First-principles data

Rb2MnI2Br4 in I4/mmm by r2SCAN+U+rVV10 -> energy above hull 119 meV/atom, states at Fermi level 0.32 per eV per atom, unenhanced Sommerfeld coefficient 6.84 mJ/(mol K²), density 4.44 g/cm³, formation energy with spin-orbit coupling -1.212 eV/atom
Ga₄PtPdSc₂ in Amm2 by r2SCAN -> energy above hull 1 meV/atom, cohesive energy 4.52 eV/atom, states at Fermi level 0.37 per eV per atom, unenhanced Sommerfeld coefficient 7.04 mJ/(mol K²), density 8.28 g/cm³, formation energy with spin-orbit coupling -0.868 eV/atom
Y2PdAl3 in P63/mmc by r2SCAN -> energy above hull 28 meV/atom, cohesive energy 4.59 eV/atom, states at Fermi level 0.63 per eV per atom, unenhanced Sommerfeld coefficient 8.88 mJ/(mol K²), density 5.17 g/cm³
L12 Co₃Ti, +1.2% (110) biaxial strain by PBEsol+DMFT -> electronic heat capacity coefficient γ 25.700 mJ/(mol K²)
Ga₄NiFeSc₂ in Amm2 by r2SCAN -> energy above hull 82 meV/atom, cohesive energy 4.11 eV/atom, states at Fermi level 0.46 per eV per atom, unenhanced Sommerfeld coefficient 8.64 mJ/(mol K²), density 6.40 g/cm³
La6Co2Ni in P-31m by r2SCAN+rVV10 -> energy above hull 123 meV/atom, cohesive energy 4.45 eV/atom, states at Fermi level 0.90 per eV per atom, unenhanced Sommerfeld coefficient 19.08 mJ/(mol K²), density 6.07 g/cm³
LiCuPu2O8 in Cmmm by r2SCAN -> energy above hull 70 meV/atom, cohesive energy 5.04 eV/atom, states at Fermi level 0.05 per eV per atom, unenhanced Sommerfeld coefficient 1.6 mJ/(mol K²), density 7.98 g/cm³, formation energy with spin-orbit coupling -2.232 eV/atom
SnTe2 in P-3m1 by r2SCAN+rVV10, harmonic (remark: relaxed again to a c axis 15% longer than its try's) -> top of the phonon spectrum by r2SCAN 188 cm⁻¹, vibrational entropy at 298 K by r2SCAN 144.0 J/(mol K), frequency of the most imaginary phonon by r2SCAN with dispersion forces (negative, or 0 if there is none) 0 cm⁻¹
AgMnLaGe₂ in I4̄m2 by r2SCAN -> energy above hull 26 meV/atom, cohesive energy 4.11 eV/atom, states at Fermi level 0.38 per eV per atom, unenhanced Sommerfeld coefficient 4.50 mJ/(mol K²), density 7.27 g/cm³
NiCoFeV in Pmmm by PBEsol+DMFT -> electronic heat capacity coefficient γ 23.428 mJ/(mol K²)
BiPbAg₂F₈ in P1̄ by r2SCAN -> energy above hull 38 meV/atom, cohesive energy 3.50 eV/atom, states at Fermi level 0.58 per eV per atom, unenhanced Sommerfeld coefficient 16.3 mJ/(mol K²), density 7.05 g/cm³, formation energy with spin-orbit coupling -1.930 eV/atom
YOF in Pnma by PBEsol -> lowest optical phonon at the zone centre (negative if imaginary) 64.02 cm⁻¹, mean linear thermal expansion coefficient at 300 K 6.924 10⁻⁶/K, mean Grüneisen parameter at 300 K 0.758, heat capacity at constant pressure at 300 K 62.28 J/(mol K), entropy at 298.15 K 62.85 J/(mol K)
IrTe₆I₃ in R3̄c by r2SCAN+rVV10 -> vibrational entropy (50 K) 97 J/(mol K), vibrational entropy (100 K) 214 J/(mol K), vibrational entropy (200 K) 368 J/(mol K), vibrational entropy (298 K) 464 J/(mol K), vibrational entropy (600 K) 636 J/(mol K), vibrational entropy (1000 K) 763 J/(mol K)
AuRh in I4₁/amd, with the lattice vectors of RhPt by PBEsol+DMFT -> electronic heat capacity coefficient γ 11.844 mJ/(mol K²)
ScCuTe₂ in P3m1 by r2SCAN+rVV10, quasi-harmonic to first order, at constant pressure, with the electrons' part, if any -> heat capacity at constant pressure at 300 K by r2SCAN 97.6 J/(mol K)
LaBO3 in Pnma by a learned potential, harmonic, at constant volume, without any electrons' part, on a structure that the potential relaxed and DFT didn't -> harmonic heat capacity at 298 K by a learned potential 82.5 J/(mol K)
AuRhBa₄ in P2₁/c by r2SCAN -> energy above hull 0.0 meV/atom, cohesive energy 3.25 eV/atom, states at Fermi level 0.39 per eV per atom, unenhanced Sommerfeld coefficient 5.58 mJ/(mol K²), density 5.25 g/cm³, formation energy with spin-orbit coupling -0.410 eV/atom
RhNb in Pmma by PBEsol+DMFT -> electronic heat capacity coefficient γ 5.438 mJ/(mol K²)
Ti₂Se in P6₃/mmc by PBEsol+DMFT -> electronic heat capacity coefficient γ 5.283 mJ/(mol K²)
CuSnSbTe3 in P21/m by r2SCAN+rVV10 -> energy above hull 57 meV/atom, cohesive energy 3.10 eV/atom, states at Fermi level 0.26 per eV per atom, unenhanced Sommerfeld coefficient 3.60 mJ/(mol K²), density 6.44 g/cm³, formation energy with spin-orbit coupling -0.103 eV/atom
WNi2 in P6/mmm, (10-10) surface, 3.5 Å film by PBEsol+DMFT -> electronic heat capacity coefficient γ 28.650 mJ/(mol K²)
DyPt2Si2 in I4/mmm by r2SCAN (remark: 4f levels left out) -> energy above hull 72 meV/atom, states at Fermi level 0.52 per eV per atom, unenhanced Sommerfeld coefficient 6.15 mJ/(mol K²), density 11.88 g/cm³, formation energy with spin-orbit coupling -1.074 eV/atom
Ca2CuIrN2 in Pmmm by r2SCAN -> energy above hull 7 meV/atom, cohesive energy 4.83 eV/atom, states at Fermi level 0.22 per eV per atom, unenhanced Sommerfeld coefficient 3.12 mJ/(mol K²), density 6.32 g/cm³, formation energy with spin-orbit coupling -0.694 eV/atom
ordered Sr₀.₅Ca₀.₅Pd₅ in Pmmm by r2SCAN -> energy above hull 7 meV/atom, cohesive energy 4.12 eV/atom, states at Fermi level 0.88 per eV per atom, unenhanced Sommerfeld coefficient 12.42 mJ/(mol K²), density 9.05 g/cm³
Ga₃Pd₂Y in P6/mmm by r2SCAN -> energy above hull 7 meV/atom, cohesive energy 4.26 eV/atom, states at Fermi level 0.32 per eV per atom, unenhanced Sommerfeld coefficient 4.56 mJ/(mol K²), density 8.19 g/cm³
co-substituted Ag₃Sn (Cu on 4/18 Ag sites, Bi on 2/6 Sn sites) by r2SCAN (remark: it fails the test of stability) -> volume change on forming from the elements -5.97 %, heat of formation 0.0600 eV/atom, energy above competing phases 0.078 eV/atom
PtSrAs in P6₃/mmc by r2SCAN -> energy above hull 15 meV/atom, cohesive energy 4.60 eV/atom, states at Fermi level 0.63 per eV per atom, unenhanced Sommerfeld coefficient 4.44 mJ/(mol K²), density 8.36 g/cm³, formation energy with spin-orbit coupling -1.123 eV/atom [observed: Sommerfeld coefficient = 7.32 mJ/(mol K²)]
SnPu₃Na₃Se₈ in R3̄m by r2SCAN+rVV10 -> energy above hull 25 meV/atom, cohesive energy 4.11 eV/atom, states at Fermi level 0.43 per eV per atom, unenhanced Sommerfeld coefficient 15.0 mJ/(mol K²), density 6.27 g/cm³, formation energy with spin-orbit coupling -1.463 eV/atom
CuP₂Se₆ in C2/c by r2SCAN+rVV10 -> energy above hull 62 meV/atom, cohesive energy 3.08 eV/atom, states at Fermi level 0.42 per eV per atom, unenhanced Sommerfeld coefficient 9.00 mJ/(mol K²), density 4.60 g/cm³
Na₂O in Fm3̄m by PET-OMAD-S (machine-learned potential) -> mean linear thermal expansion coefficient at 300 K 25.95 10⁻⁶/K, mean Grüneisen parameter at 300 K 1.410, heat capacity at constant pressure at 300 K 69.39 J/(mol K), entropy at 298.15 K 76.56 J/(mol K) [observed: heat capacity = 69.1 J/(mol K) (298 K), standard entropy = 75.06 J/(mol K) (298.15 K)]
Ni₆Pt₅Co in Immm by PBEsol+DMFT -> electronic heat capacity coefficient γ 143.6 mJ/(mol K²)
Ga₃SrBa in Cmcm by r2SCAN -> energy above hull 20 meV/atom, cohesive energy 3.01 eV/atom, states at Fermi level 0.69 per eV per atom, unenhanced Sommerfeld coefficient 8.15 mJ/(mol K²), density 4.84 g/cm³